Computed values

| Compound | Space group | System | expt. | Theory | Remark | Result |
|---|---|---|---|---|---|---|
| Cu2STe | P4mm, No. 99 | freestanding sheet, 1L | - | r2SCAN+D3(BJ) | - | cleavage energy E_cl 0.63 J/m2 |
| MgLa3Y2 | P4/mmm | - | - | vdW-DF2 | - | min. optical phonon freq. at Γ (imag. as negative) 44.46 cm⁻¹ |
| YbRuRhGe2 | I-4m2, No. 119 | - | - | r²SCAN | - | magnetic moment on the ytterbium atom 0.20 Bohr magnetons |
| CuBr2 | Pa-3 | - | CuBr2 (C2/m): ordered moment 0.39 μB (for Cu, at 1.8 K, by neutron diffraction, on a powder) | r²SCAN | doubtful | largest atomic spin magnetic moment 0.445 Bohr magnetons |
| RbSnTe2 | I-42m, No. 121 | - | - | r2SCAN+rVV10 | - | formation enthalpy -0.69 eV per atom |
| neodymium orthophosphate | P21/c, No. 14 | - | formation enthalpy -1965 kJ/mol (monazite, powder, 298.15 K, high temperature drop solution calorimetry) | optB88-vdW | - | formation enthalpy -3.20 eV per atom |
| CsPt2Se3 | R-3m, No. 166 | at 300 kelvin | - | r2SCAN+rVV10 | - | median heat-carrier speed in the most thermally conductive direction 1.1 km/s; median heat-carrier lifetime in the most thermally conductive direction 16 ps |
| SrCa3Zn2 | P4mm, No. 99 | neutral Sr vacancy (VSr), supercell of 24 atoms | - | PBEsol+D3(BJ) | - | electronic density of states near the Fermi level (within about 0.4 eV) 0.908 states/eV per atom |